Calculated properties

r2SCAN run on Zr5C4N in Immm finished: maximum ρλ over the transport axes = 26.0 ×10⁻¹⁶ Ω m²
r2SCAN run on Al2Zn2La in I4/mmm finished: V/N = 19.8 A^3/atom; vs observed: volume = 20.29 Å³/atom (diffraction)
r2SCAN run on ZnAuPtPd in F-43m, Au-197 Moessbauer spectrometry finished: quadrupole splitting ΔE_Q of Au = 0.00 mm/s
r2SCAN+rVV10 run on BiAg2BaS4 in I-42m finished: electric field gradient V_zz at Bi = -8.14 ×10²¹ V/m², Bi quadrupolar asymmetry parameter η_Q = 0.00, abs(C_Q) for Bi = 83.1 MHz, frequency of the uppermost Bi NQR line = 13.9 MHz, electric field gradient V_zz at S = -11.3 ×10²¹ V/m², S quadrupolar asymmetry parameter η_Q = 0.33
r2SCAN+rVV10 run on Rb4La3CeSe8 in R-3m finished: mean on-site force constant Φ_ii of Rb = 33 N/m, mean on-site force constant Φ_ii of La = 113 N/m, mean on-site force constant Φ_ii of Ce = 112 N/m, mean on-site force constant Φ_ii of Se = 72 N/m
r2SCAN run on Pt2SrGeSb in P21/m finished: Sr 4d partial density of states at the Fermi level per eV per Sr atom = 0.36, Pt 5d partial density of states at the Fermi level per eV per Pt atom = 0.29, Ge 4s partial density of states at the Fermi level per eV per Ge atom = 0.047, Ge 4p partial density of states at the Fermi level per eV per Ge atom = 0.35, Sb 5s partial density of states at the Fermi level per eV per Sb atom = 0.032, Sb 5p partial density of states at the Fermi level per eV per Sb atom = 0.47
r2SCAN+rVV10 run on K6Br2Cl3F in C2/m finished: mean net atomic charge of K from Bader analysis = 0.85 e, mean net atomic charge of Br from Bader analysis = -0.82 e, mean net atomic charge of Cl from Bader analysis = -0.85 e, mean net atomic charge of F from Bader analysis = -0.90 e
r2SCAN run on Ga2AuPd7 in I4/mmm finished: Fermi-level density of states g(E_F) in the presence of SOC = 0.36 per eV per atom
r2SCAN run on MnCr2V8 in C2/m finished: electronic density of states at the Fermi level N(E_F) = 0.88 per eV per atom
HSE06 run on TiCu2Al in Fm-3m, -3% uniaxial strain along [110] finished: lowest q = 0 optical phonon frequency ν_opt (minus sign if imaginary) = 144.0 cm^-1
r2SCAN with HSE06 band edges run on Zr3GeO8 in I-42m, Cl on O's site, site 8i at 0.21 0.21 0.41 (remark: further charges may be stable) finished: ZPL (h⁺ capture at q = 0) = 4.95 eV, reorganization energy for hole capture by the q = 0 defect = 0.72 eV, mean energy of the phonons coupled to hole capture by a centre of charge 0 = 72 meV, lower bound on the Huang–Rhys factor S for hole capture in charge state 0 = 10.1, classical hole capture barrier (q = 0) = 6.15 eV, emission maximum assuming radiative hole capture by a center of charge 0 = 4.22 eV
r2SCAN run on InTi2N(11-20) in R-3m, 9.2 Å thin film finished: average nearest-neighbor distance ⟨d_NN⟩ = 2.251 angstrom, vertical distance between the film's topmost and bottommost nuclei = 8.118 angstrom, minimum nearest-neighbour distance = 1.950 angstrom
r2SCAN and r2SCAN+rVV10 run on In3AsTeSe2 in Cm finished: RI for light linearly polarised in the direction θ = 26° (from z), φ = 180° (from x) = 2.862, RI for light linearly polarised in the direction θ = 64° (from z), φ = 0° (from x) = 2.890, n_b = 2.942
r2SCAN+rVV10 run on GaScBa2Se5 in Cmc21 finished: hull distance = 4 meV atom⁻¹, cohesive energy per atom = 4.66 eV/atom, volumetric mass density = 5.18 g/cc
r2SCAN with HSE06 band edges run on Cu2HgIn2S5 in Cm, S vacancy, site 2a at 0.5 0 0.79, in the growth that favours it most finished: midgap formation energy = 1.13 eV
r2SCAN+U run on Sr2Cr2F10·H2O in Cmce finished: average electron effective mass = 2.10 m₀
r2SCAN run on Au4Mg2Ba3 in C2/m finished: maximum ρλ over the transport axes = 28.2 ×10⁻¹⁶ Ω m²
r2SCAN run on PdCu2Te2Se in C2/m finished: plasma frequency ω_p = 2.40 eV, square root of the mean-square Fermi velocity = 4.33 ×10⁵ m/s, bulk resistivity × electron mean free path = 38.6 ×10⁻¹⁶ Ω m², lowest plasma frequency ω_p = 1.02 eV, maximum plasma frequency = 3.50 eV, electrical resistivity times electron mean free path (ρ·λ) for transport along the best axis = 18.5 ×10⁻¹⁶ Ω m²
HSE06 run on RhNbO4 in P2/c finished: calculated E_gap = 1.97 eV
r2SCAN run on Y2Ga3Sn3 in Pmmm finished: maximum ρλ over the transport axes = 18.2 ×10⁻¹⁶ Ω m²
r2SCAN run on Hg4AuAg3S4 in P-1 (remark: doubtful: the cell and its end members may not have kept one structure) finished: mixing energy relative to AuHgS and AgHgS in the C2/m structure = -1.559 meV atom⁻¹
r2SCAN run on Ta3NpRb2O12 in R-3m finished: conduction-band density-of-states effective mass = 38 m₀, effective density of states in the conduction band at 300 K = 6e+21 cm⁻³, spacing of the two lowest CBs = 0.56 eV, effective mass of holes = 2.9 m₀, hole density-of-states effective mass = 11 m₀, effective density of states at the valence band edge at 300 K = 9.4e+20 cm⁻³
MACE-MPA-0 (machine-learned potential) run on Zn2Sr3O5 in Immm finished: elastic Debye temperature θ_D = 413.8 K
EAM (force field) run on Al3Co2Fe in I4/mmm finished: G_H = 36.97 GPa, Young's modulus (Voigt–Reuss–Hill average) = 101.2 GPa, elastic constant C11 = 204.5 GPa, elastic constant C12 = 63.09 GPa, elastic constant C13 = 119.0 GPa, elastic constant C33 = 142.3 GPa
r2SCAN run on InY in Pnma finished: occupation n_4d per Y atom = 2.1, normalized first moment of the occupied Y 4d projected density of states about E_F = -1.72 eV, occupation n_5s per In atom = 1.1, normalized first moment of the occupied In 5s projected density of states about E_F = -5.76 eV, occupation n_5p per In atom = 2.2, normalized first moment of the occupied In 5p projected density of states about E_F = -2.14 eV
r2SCAN run on Rh6Zn5Ge in Cmmm finished: electric field gradient V_zz at Ge = -1.01 ×10²¹ V/m², Ge quadrupolar asymmetry parameter η_Q = 0.68, abs(C_Q) for Ge = 4.78 MHz, frequency of the uppermost Ge NQR line = 0.766 MHz
r2SCAN+rVV10 run on AlCd2NaSe4 in I-42m finished: mean Bader atomic volume of sodium = 10.3 Å^3, mean Bader atomic volume of cadmium = 22.3 Å^3, mean Bader atomic volume of aluminum = 6.1 Å^3, mean Bader atomic volume of selenium = 39.0 Å^3
HSE06 + spin-orbit coupling run on Sr2Mg3H10 in C2/m, holes finished: S (300 K, doping 1e+18 cm⁻³) = 582 uV/K, S (300 K, doping 1e+19 cm⁻³) = 385 uV/K, S (300 K, doping 1e+20 cm⁻³) = 200 uV/K, S (300 K, doping 1e+21 cm⁻³) = 63 uV/K
r2SCAN run on SrZr3CS5 in Pbam finished: heat of formation = -1.76 eV/atom
r2SCAN+U and HSE06 run on trirutile Fe2LiF6 in P42nm finished: frequency of the strongest IR mode = 444 cm^-1, intensity of the strongest infrared line = 556 km/mol, infrared intensity sum = 2887 km/mol, ω_LO,max = 598 cm^-1
r2SCAN run on Rb2SrP2O7 in C2/c finished: elastic modulus c44 = 18.7 GPa, elastic modulus c55 = 24.6 GPa, elastic modulus c66 = 22.3 GPa, elastic modulus c15 = -11.6 GPa, elastic modulus c25 = 10.5 GPa, elastic modulus c35 = -4.1 GPa
PBEsol run on AlZnCu2 in P-3m1 finished: compression modulus = 126 GPa